Calculated properties

When RbVO3 [Pbcm] is calculated with r2SCAN, the mean atomic volume is 17.2 Å³/atom. When it is measured, the volume is 17.18 Å³/atom (diffraction).

When VSn2Se6 [C2/m] (+3% uniaxial strain along [010]) is calculated with r2SCAN+D3(BJ), the mean atomic volume is 24.4 Å³/atom.

When Sn4GaS8 [F-43m] is calculated with PBEsol, the mean atomic volume is 23.1 Å³/atom.

We ran GFN1-xTB (tight binding) on Ga3P2As [P3m1] and found that its mean atomic volume is 23.0 Å³/atom.

When C6H6In2F2O4 [P-1] (pressure: 1 GPa) is calculated with r2SCAN+D3(BJ)-ATM, the mean atomic volume is 10.3 Å³/atom.

We ran r2SCAN on NaTbSi2O6 [P-1] and found that its mean atomic volume is 14.1 Å³/atom.

We ran r2SCAN+U on the random-alloy phase of YVxCo1−xO3 (x = 0.25) [Pnma] and found that its mean atomic volume is 10.7 Å³/atom.

We ran r2SCAN+rVV10 on bismuth triborate (BiB3O6) [C2] and found that its mean atomic volume is 10.8 Å³/atom. Experiment gives BiB3O6 (C2) a volume of 11.13 Å³/atom (diffraction).